{"formula": "ZrP2O7 (cubic pyrophosphate, Pa-3, Z = 4, powder XRD)", "source": "measured", "unit-cell volume [Å³]": 560}
{"formula": "Yb2Ni21B6 (Fm-3m, Z = 4, 298 K)", "source": "measured", "unit-cell volume [Å³]": 1200}
{"formula": "HoH2 (Fm-3m, 12 atoms per cell, diffraction)", "source": "measured", "unit-cell volume [Å³]": 138}
{"formula": "Rb2NaBiF6 (Fm-3m, Z = 4, diffraction)", "source": "measured", "unit-cell volume [Å³]": 730}
{"formula": "Gd3Ga5O12 (garnet, Ia-3d, Z = 8, powder X-ray diffraction)", "source": "measured", "unit-cell volume [Å³]": 1890}
{"formula": "PuAl2 (Cu2Mg type, Fd-3m, 24 atoms per cell)", "source": "measured", "unit-cell volume [Å³]": 483}
{"formula": "FeS2 (Pa-3, 12 atoms per cell, single crystal, 143 K, single-crystal X-ray diffraction)", "source": "measured", "unit-cell volume [Å³]": 159}
{"formula": "GdOF (rhombohedral, R-3m, Z = 6, hexagonal axes)", "source": "measured", "unit-cell volume [Å³]": 250}